formula	symmetry	theory	result	experimental value
monoclinic C8H12Cl2N6O4	No. 15	hybrid DFT (HSE06)	calculated lowest direct bandgap 2.51 eV; bandgap calculated with spin–orbit coupling (SOC) 2.45 eV	-
Mg2AsBr	I-42d	hybrid DFT (HSE06)	calculated lowest direct bandgap 2.45 eV	-
triclinic FrAgInF6	No. 2	DFT (r2SCAN)	calculated lowest direct bandgap 1.14 eV; bandgap calculated with spin–orbit coupling (SOC) 0.99 eV	-
C12H13NO6	P-1	hybrid DFT (HSE06)	calculated lowest direct bandgap 3.73 eV; bandgap calculated with spin–orbit coupling (SOC) 3.68 eV	-
monoclinic Tl2ReCl2F4	No. 12	hybrid DFT (HSE06)	calculated lowest direct bandgap 3.41 eV	-
monoclinic Ca2YNbO6	No. 12	hybrid DFT (HSE06)	calculated lowest direct bandgap 4.81 eV; bandgap calculated with spin–orbit coupling (SOC) 4.80 eV	-
β-GaSe	P63/mmc	hybrid DFT (HSE06)	calculated lowest direct bandgap 1.88 eV; bandgap calculated with spin–orbit coupling (SOC) 1.86 eV	smallest direct gap 1.97 eV (powder, diffuse reflectance), band gap 2.01 eV (295 K, photoluminescence peak)
tetragonal Rb2HgSnSe4	No. 121	hybrid DFT (HSE06)	calculated lowest direct bandgap 2.44 eV; bandgap calculated with spin–orbit coupling (SOC) 2.31 eV; calculated spin-orbit-corrected direct band-gap energy 2.31 eV	-
rhombohedral Bi2Se3	No. 166	rev-vdW-DF2	calculated lowest direct bandgap 0.18 eV	band gap 0.27 eV (tetradymite, 298 K)
Mg6Ge2Si	Immm	DFT (r2SCAN)	calculated lowest direct bandgap 0.69 eV	-
K2Li3I5	C2/m	hybrid DFT (HSE06)	calculated lowest direct bandgap 5.01 eV; bandgap calculated with spin–orbit coupling (SOC) 4.71 eV; calculated spin-orbit-corrected direct band-gap energy 4.71 eV	-
orthorhombic CsYMnS3	No. 63	hybrid DFT (HSE06)	calculated lowest direct bandgap 3.18 eV	-
monoclinic Sr2GeO4	No. 14	hybrid DFT (HSE06)	calculated lowest direct bandgap 5.49 eV	-
gurimite (Ba3V2O8)	-	hybrid DFT (HSE06)	calculated lowest direct bandgap 5.64 eV; theoretical density 5.15 g cm⁻³; energy above the lowest-energy combination of other phases -124 meV atom⁻¹	optical gap 3.57 eV (powder, diffuse reflectance edge), density 5.14 g/cm³
monoclinic Ru2O5	No. 12	GW (G₀W₀@r²SCAN)	calculated lowest direct bandgap 1.02 eV; Z_VBM 0.67; Z_CBM 0.65	-
Bi3S4Cl	C2/m	hybrid DFT (HSE06)	calculated lowest direct bandgap 1.36 eV; bandgap calculated with spin–orbit coupling (SOC) 0.48 eV; calculated spin-orbit-corrected direct band-gap energy 0.72 eV	-
rhombohedral SiAsTe3	No. 148	GW (G₀W₀@r²SCAN)	calculated lowest direct bandgap 1.17 eV; Z_VBM 0.76; Z_CBM 0.77; bandgap calculated with spin–orbit coupling (SOC) 0.94 eV; calculated spin-orbit-corrected direct band-gap energy 0.99 eV	-
triclinic V3SeI3Br4	No. 1	r²SCAN+U+rVV10	calculated lowest direct bandgap 0.72 eV; bandgap calculated with spin–orbit coupling (SOC) 0.48 eV	-
cubic LiZrPdAl	No. 216	hybrid DFT (HSE06)	calculated lowest direct bandgap 1.45 eV; bandgap calculated with spin–orbit coupling (SOC) 1.07 eV	-
rhombohedral KLaTeSe	No. 160	hybrid DFT (HSE06)	calculated lowest direct bandgap 2.92 eV; bandgap calculated with spin–orbit coupling (SOC) 2.12 eV; calculated spin-orbit-corrected direct band-gap energy 2.77 eV	-
ludwigite-type Ni2AlO2(BO3)	-	hybrid DFT (HSE06)	calculated lowest direct bandgap 4.81 eV	-
orthorhombic SrAgPaS4	No. 74	hybrid DFT (HSE06)	calculated lowest direct bandgap 1.87 eV; bandgap calculated with spin–orbit coupling (SOC) 1.65 eV; calculated spin-orbit-corrected direct band-gap energy 1.65 eV	-
KZn2(BO3)Br2	R32	DFT (r2SCAN)	calculated lowest direct bandgap 4.52 eV	optical gap 5.93 eV (UV absorption)
MgIn2S4	R-3m	hybrid DFT (HSE06)	calculated lowest direct bandgap 2.03 eV; bandgap calculated with spin–orbit coupling (SOC) 2.00 eV	-
cubic ordered Cs0.875Li0.125Si	No. 205	hybrid DFT (HSE06)	calculated lowest direct bandgap 2.08 eV; bandgap calculated with spin–orbit coupling (SOC) 1.99 eV	-
monoclinic KSnH	No. 11	r²SCAN+rVV10	calculated lowest direct bandgap 0.69 eV; bandgap calculated with spin–orbit coupling (SOC) 0.65 eV	-
CuCl2	Pnnm	hybrid DFT (HSE06)	calculated lowest direct bandgap 2.95 eV	-
monoclinic K2Sr2UO6	No. 12	hybrid DFT (HSE06)	calculated lowest direct bandgap 4.28 eV; bandgap calculated with spin–orbit coupling (SOC) 3.92 eV; calculated spin-orbit-corrected direct band-gap energy 3.92 eV	-
monoclinic TlPb2PuCl8	No. 10	r²SCAN+U	calculated lowest direct bandgap 1.98 eV; bandgap calculated with spin–orbit coupling (SOC) 1.77 eV	-
monoclinic Li2Mg3TiO6	No. 12	hybrid DFT (HSE06)	calculated lowest direct bandgap 4.88 eV; bandgap calculated with spin–orbit coupling (SOC) 4.74 eV	-
BaLaCuS3	Cmcm	hybrid DFT (HSE06)	calculated lowest direct bandgap 2.49 eV; bandgap calculated with spin–orbit coupling (SOC) 2.24 eV	-
monoclinic C8H8F6N2O4S2	No. 9	hybrid DFT (HSE06)	calculated lowest direct bandgap 5.80 eV; bandgap calculated with spin–orbit coupling (SOC) 5.80 eV	-